Computed values

At the r2SCAN+rVV10 level, orthorhombic InLaO3 (space group Pnma, No. 62) shows a density of 7.19 g cm⁻³, a signed distance to the hull of all other phases (positive above) of -39 meV per atom and an E_coh of 5.95 eV per atom.

At the DFT (r2SCAN) level, ordered Hf0.5Ti0.5Os (space group Fm-3m, No. 225) shows a magnetic moment per atom of 0.00 Bohr magnetons per atom.

At the rev-vdW-DF2 level, SnLiRbO2 (space group C2/m, No. 12) shows a density of 4.27 g cm⁻³ and a signed distance to the hull of all other phases (positive above) of 33 meV per atom.

At the DFT (r2SCAN) level, MgCoNi2B2 (space group P62) shows a formation enthalpy of -0.34 eV per atom.

According to DFT (PBEsol), Mg3Zn7Te10 (space group P-4m2) has an atomic volume of 29.5 Å^3/atom.

At the r2SCAN+U level, CoZnLa2O6 (space group R-3, No. 148) shows a density of 7.13 g cm⁻³ and a signed distance to the hull of all other phases (positive above) of -4 meV per atom.

According to DFT (PBE), α-P3N5 (space group C2/c, No. 15) has an atomic volume of 12.6 Å^3/atom. Measurements on P3N5 (Imm2) find a volume of 9.25 Å³/atom (diffraction).

At the DFT (PBEsol) level, ErGa3 (space group Pm-3m) (at 15 GPa) shows a calculated bandgap of 0.00 eV.